Reported measurements

PtAs2 (sperrylite, pyrite type, Pa-3, 12 atoms per cell, X-ray diffraction) was studied experimentally, and its unit cell volume equals 210 Å³.
U2Co3O8 (Pmn21, 26 atoms per cell, diffraction) was studied experimentally, and its unit cell volume equals 324 Å³.
As measured, Ga3Zr (D023, I4/mmm, Z = 4) is found to have a unit cell volume of 274 Å³.
Ti (A3 (hcp), P63/mmc, 2 atoms per cell) was studied experimentally, and its unit cell volume equals 35 Å³.
NaBr (fcc, Fm-3m, Z = 4, 298 K) was studied experimentally, and its unit cell volume equals 213 Å³.
TlF (P4/nmm, 4 atoms per cell, diffraction) was studied experimentally, and its unit cell volume equals 88 Å³.
Sr2Cr3As2O2 (I4/mmm, Z = 2, 298 K, synchrotron powder X-ray diffraction) was studied experimentally, and its unit cell volume equals 302 Å³.
As measured, Sr2IrO4 (tetragonal, I41/acd, Z = 8, 13 K) is found to have a unit cell volume of 776 Å³.
As measured, BiOBr (P4/nmm, Z = 2, powder XRD) is found to have a unit cell volume of 125 Å³.
As measured, ZnS (4H, P63mc, Z = 4) is found to have a unit cell volume of 158 Å³.
CuC2N3 (Cmcm, 24 atoms per cell, 293 K, powder X-ray diffraction) was studied experimentally, and its unit cell volume equals 332 Å³.
As measured, Tl2TeO3 (Pban, 48 atoms per cell, 298 K, diffraction) is found to have a unit cell volume of 968 Å³.